Computed values

Cs2Hg3I8 in Cm, No. 8
functional: DFT (LDA)
lattice constant a: 7.175 Å
lattice constant b: 21.268 Å
lattice constant c: 7.423 Å
cell angle β: 109.92 degrees

Mg2Pb2SnS5 in R3m, at 3 GPa
functional: DFT-HSE06
computed smallest direct gap: 1.136 eV

Cu2Ge3Y2 in Cmcm, No. 63
functional: DFT-r2SCAN
field gradient Vzz (Cu): -1.72 ×10²¹ V/m²
field gradient's asymmetry (Cu): 0.60
quadrupole coupling size (Cu): 9.17 MHz
highest NQR line (Cu): 4.85 MHz

BaGa2Sb2 in R-3m, No. 166
functional: r2SCAN+rVV10
states at the Fermi level per eV per atom of its element (Ba 5d): 0.004
states at the Fermi level per eV per atom of its element (Ga 4s): 0.003
states at the Fermi level per eV per atom of its element (Ga 4p): 0.001
states at the Fermi level per eV per atom of its element (Sb 5s): 0.001
states at the Fermi level per eV per atom of its element (Sb 5p): 0.008

RbZn4As3 in P4/mmm, on the lattice of KZn4As3
functional: DFT-HSE06
computed band gap: 0.69 eV
measured: unstrained RbZn4As3 (P4/mmm): band gap = 0.58 eV (polycrystal, Arrhenius fit of intrinsic resistivity above 595 K)

D022 Ni3V, (001) in-plane biaxial strain of +1.5%
functional: HSEsol
lowest optical phonon at the zone centre (negative if imaginary): 199.6 cm⁻¹

Al3Sc12Zn in P4/mmm, No. 123
functional: DFT-r2SCAN
nearest neighbours (Sc–Sc): 3.11 Å
nearest neighbours (Sc–Zn): 3.11 Å
nearest neighbours (Sc–Al): 3.12 Å

CaH4C4O6 in C2221, No. 20
functional: DFT-r2SCAN
bulk modulus: 55 GPa

C14H12Br2CoO6 in C2/c
functional: r2SCAN+rVV10
magnetisation: 0.093 T

Sb2SnZn in I-42d, No. 122, antimony vacancy (V_{Sb}), Δμ at the growth limit of lowest defect ΔHf
functional: r2SCAN+rVV10 with HSE06 band edges
formation energy with Fermi level at valence band top (charge 0): 1.67 eV
formation energy with Fermi level at valence band top (charge -1): 1.69 eV

PSb3Y4 in Cmmm, No. 65
functional: DFT-PBEsol
lowest optical phonon at the zone centre (negative if imaginary): 72.13 cm⁻¹

HfO6Sr4 in R-3c, No. 167, 300 K
functional: DFT-r2SCAN
frequency below which heat is carried in 100 nm grains (50%): 68 cm-1
frequency below which heat is carried in 100 nm grains (90%): 242 cm-1

BiHf2Ir2Sb in Pm, No. 6
functional: r2SCAN shifted to the HSE06 gap
computed onset above band gap: 0.06 eV
onset of direct absorption at 10 per μm: 2.07 eV
direct absorption at 589 nm: 10 per μm
efficiency of an ideal solar cell 0.5 μm thick by direct absorption: 24.4 %

C5H17N2NaO11P2 in P-1, No. 2
functional: r2SCAN+rVV10
distance to the next valence band: 0.00 eV

(N2H6)(C2O2N8) in P-1, No. 2
functional: r2SCAN+rVV10
electrons per atom (filled shells, C 2p): 2.1
band centre from the valence band top (filled shells, C 2p): -5.53 eV
electrons per atom (filled shells, H 1s): 0.5
band centre from the valence band top (filled shells, H 1s): -8.10 eV
electrons per atom (filled shells, O 2p): 4.6
band centre from the valence band top (filled shells, O 2p): -3.19 eV

Sr2OSe in P21/c
functional: DFT-HSE06
computed least direct gap: 4.18 eV
computed band gap with spin-orbit coupling: 4.10 eV